DFT results

r²SCAN shifted to the HSE06 gap predicts that K₂Co₂PdSe₄ in Fmmm, No. 69 has a real part of the refractive index for E ∥ a at 589 nm of 4.21, a refractive index along the b axis at 589 nm of 3.31 and a refractive index at 589 nm for light polarized along c of 2.96.

PBEsol gives Sn₂AlNbO₆ in Pmm2, No. 25 (remark: doubtful: it relaxed to a cell whose proportions differ from the given one's by over 8%) a lowest ω_opt(Γ) (< 0 if imaginary) of -107.1 cm-1, a ⟨ε∞⟩ of 6.990 and an isotropically averaged refractive index n(λ → ∞) of 2.644.

r²SCAN gives FeOsO₄ in P2₁2₁2, No. 18 a Js of 0.00 T.

PET-OMat-S (machine-learned potential) gives Ga₄BP₅ in R3m, No. 160 a VRH shear modulus G of 53.59 GPa, an isotropic Young's modulus in the Voigt–Reuss–Hill (VRH) scheme of 132.7 GPa, an elastic constant C11 of 155.6 GPa, an elastic constant C12 of 48.97 GPa, an elastic constant C13 of 39.78 GPa and an elastic constant C33 of 193.8 GPa.

r²SCAN predicts that BiCrTeO₆ in P-31c, No. 163 has a bulk modulus K of 152 GPa.

r²SCAN predicts that LaCo₂Sn₂ in P4/nmm, No. 129 has a ρλ product along the least favorable axis of 42.1 ×10⁻¹⁶ Ω m².

r²SCAN gives MnNiP₄ in P2/m, No. 10 an ε″ (interband, 3 eV) of 16 and an ε″ (interband, 5 eV) of 15.

PBE0 gives Li on Zn's site next to Li on Zn's site in InGaZnO4 in P2/m (an ordered alloy) an E_bind (> 0 is attractive) for Li_Zn′ + Li_Zn× → (Li_Zn-Li_Zn)′ of 0.24 eV and an E_bind (> 0 is attractive) for Li_Zn′ + Li_Zn′ → (Li_Zn-Li_Zn)′′ of -0.40 eV.

r²SCAN+U predicts that PbCr₂TeO₈ in Cmmm, No. 65 (remark: without scattering by spins) has a lattice thermal conductivity along the a axis at 300 K from the Boltzmann transport equation with r2SCAN+U of 21.06 W/m·K, a b-axis κL at 300 K from the phonon BTE with r2SCAN+U of 17.50 W/m·K, a c-axis lattice thermal conductivity at 300 K from the Boltzmann transport equation with r2SCAN+U of 25.61 W/m·K, a lattice thermal conductivity along the most conductive direction at 300 K (BTE, r2SCAN+U) of 25.61 W/m·K and a κl,avg (300 K, isotopically pure, BTE, r²SCAN+U) of 21.67 W/m·K.

r²SCAN gives a neutral W vacancy in TiWMo2Si8 in P4/mmm (48-atom cell) an average outward relaxation of the first-neighbor shell around the defect of -0.041 Å and a largest displacement magnitude among host-lattice atoms of 0.056 Å.

r²SCAN predicts that YScO₂S in P2₁/m, No. 11 has a cell volume per atom of 16.6 A^3/atom.

r²SCAN+U gives MnSO4 in Cmcm (at 300 K) a median free path ℓ of the phonons that carry heat of 10 nm, a median group speed of heat-conducting phonon modes of 2.9 km/s and a median heat-carrier lifetime of 3.5 ps.

r²SCAN predicts that Sc₃Zr₂ in C2/m, No. 12 has an average Sc Bader charge of 0.52 e and an average Zr Bader charge of -0.79 e.

r²SCAN+U+rVV10 predicts that Bi₂FeO₆ in P321, No. 150 has a magnetic moment per atom of 0.50 μB/atom.

r²SCAN0 predicts that Li₂SO₄·H₂O in P2₁, No. 4 has a cell volume per atom of 10.1 A^3/atom. As measured, it has a volume of 10.33 Å³/atom (diffraction).

r²SCAN gives Li₆Sn₄O₁₁ in P-1, No. 2 a cell volume per atom of 10.7 A^3/atom.

PET-OMAD-S (machine-learned potential) gives Cs2NaInCl6 in Fm-3m (on the lattice of Cs2AgInCl6) a lowest ω_opt(Γ) (< 0 if imaginary) of 23.19 cm-1.

r²SCAN+rVV10 with HSE06 band edges predicts that a copper vacancy (V_Cu) in Cu₂BeSiTe₄ in I-42m, No. 121 (in the growth that favours it most) has an energy of formation for net charge 0 with the electron chemical potential at the VBM of 0.34 eV and an energy of formation for net charge -1 with the electron chemical potential at the VBM of 0.38 eV.

r²SCAN+rVV10 with HSE06 band edges gives the Ba₃SnO (110) [Pm-3m]/ZnSnF₆ (01-12) [R-3] interface (remark: this method failed a lab check: a barrier's change between two metals on one substrate) an n-type Schottky barrier height of 0.09 eV and a p-type Schottky barrier height of 6.24 eV.

r²SCAN+rVV10 predicts that NaCl (110) [Fm-3m] grown on InS (101) [Pnnm], coincidence cell 4 has a W_sep of 0.352 J/m2, a shortest interatomic distance across the interface of 2.70 Å and an interface dipole of -0.557 eV.

r²SCAN+rVV10 shifted to the HSE06 gap gives Tl4TmY3S8 in R-3m a no(589 nm) of 2.70 and a refractive index at 589 nm for light polarized along c of 2.81.

r²SCAN gives Sm₃NiAlS₇ in P6₃, No. 173 a frequency of the highest phonon mode of 494 cm-1, an ωLO,max at Γ of 493 cm-1, an average phonon frequency of 208 cm-1, a θD (from mean phonon frequency) of 399 K, a max. phononic bandgap width of 71 cm-1 and a zero-point energy of 38.7 meV per atom.

r²SCAN+rVV10 gives NaInTe in Cmcm a mh* (∥ c) of 0.035 m_0, a mh* (∥ b) of 0.71 m_0 and a m*h,a of 2.9 m_0.

HSE06 predicts that ScAl(BO₃)₂ in R-3, No. 148 has a calculated bandgap of 6.46 eV.

r²SCAN with HSE06 band edges predicts that lanthanum incorporated on the calcium sublattice (La_Ca) in CaGa₂O₄ in Pna2₁, No. 33 (site 4a at 0.11 0.0 0, in the growth that favours it most) has an energy of formation for net charge +1 with the electron chemical potential at the VBM of -3.62 eV and an energy of formation for net charge 0 with the electron chemical potential at the VBM of 1.21 eV.

r²SCAN predicts that Gd2Ti2O5S2 in I4/mmm has an abs(CQ) for Ti of 16.5 MHz, a maximum titanium nuclear quadrupole resonance (NQR) frequency of 3.53 MHz, a Vzz at the S nucleus of 0.97 ×10²¹ V/m², a S-site field-gradient asymmetry parameter of 0.01, an abs(CQ) for S of 1.64 MHz and a maximum sulfur nuclear quadrupole resonance (NQR) frequency of 0.818 MHz.

r²SCAN predicts that orthorhombic GdScO₃ has a thermal expansion coefficient along the a axis at 300 K of 5.9 ppm/K, an αb (300 K) of 5.5 ppm/K and a c-axis CTE at 300 K of 11.3 ppm/K. When it is measured, the linear thermal expansion coefficient is 10.9 10⁻⁶/K (orthorhombic perovskite, single crystal).

r²SCAN gives Ga2GeO5 in Pnnm a low-frequency dielectric constant of 8.7.

PBEsol predicts that CsRb₃AuBr₃ in Amm2, No. 38 has a bulk modulus K of 13 GPa.

r²SCAN gives MoMn2Pt9 in P4/mmm an on-site magnetic moment m_Mo of 0.65 μB and an on-site magnetic moment m_Mn of 4.15 μB.

r²SCAN+rVV10 gives PtC10N2H8Cl4 in P-1 a me* of 1.80 m_0.

HSE06 + spin-orbit coupling gives electron transport in C₂H₄N₈O₂Rb₂ in P2₁/c, No. 14 (remark: The electrons are so heavy that they may hop rather than move in bands, which the calculation assumes) a largest ratio of power factor to scattering time at 300 K of 5.9 ×10¹⁰ W/(m K² s), a largest ratio of power factor to scattering time at 600 K of 7.4 ×10¹⁰ W/(m K² s) and a largest ratio of power factor to scattering time at 900 K of 7.1 ×10¹⁰ W/(m K² s).